{"formula": "In4Sr9N", "sg": "I4/m, no. 87", "xc": "r2SCAN", "shortest Sr–N bond length [Å]": 2.53, "shortest Sr–In bond length [Å]": 3.43}
{"formula": "Ca4GdO(BO3)3 (gadolinium calcium oxyborate)", "sg": "Cm, no. 8", "xc": "RPBE", "E_form [eV/atom]": -2.83}
{"formula": "6R-lead(II) iodide", "xc": "r²SCAN+rVV10", "volume per atom [Å³/atom]": 42.6, "expt.": "volume = 41.84 Å³/atom (diffraction)"}
{"formula": "NaDyO2", "sg": "I41/amd", "xc": "r2SCAN", "volume per atom [Å³/atom]": 13.5}
{"formula": "La11Mg9Co4", "sg": "Cmmm", "xc": "r2SCAN", "E_form [eV/atom]": -0.05}
{"formula": "Cd2Nb2O7 (cadmium pyroniobate)", "sg": "Ima2, no. 46", "xc": "r2SCAN", "hole effective mass along a [m_0]": 2.0, "effective hole mass along the crystallographic c axis [m_0]": 3.0, "hole mass along the b-axis [m_0]": 3.2}
{"formula": "Ga4V2Zr", "sg": "I4/mmm, no. 139", "xc": "r2SCAN", "C11 [GPa]": 244, "C12 [GPa]": 106, "C13 [GPa]": 51.5, "C33 [GPa]": 230, "C44 [GPa]": 88.0, "C66 [GPa]": 142}
{"formula": "InPtRhZr", "sg": "I-4m2, no. 119", "xc": "PET-OMat-S (machine-learned potential)", "Voigt–Reuss–Hill shear modulus [GPa]": 61.06, "E_VRH [GPa]": 162.7, "elastic stiffness constant C11 [GPa]": 208.8, "elastic stiffness constant C12 [GPa]": 137.2, "elastic stiffness constant C13 [GPa]": 128.6, "elastic stiffness constant C33 [GPa]": 248.8}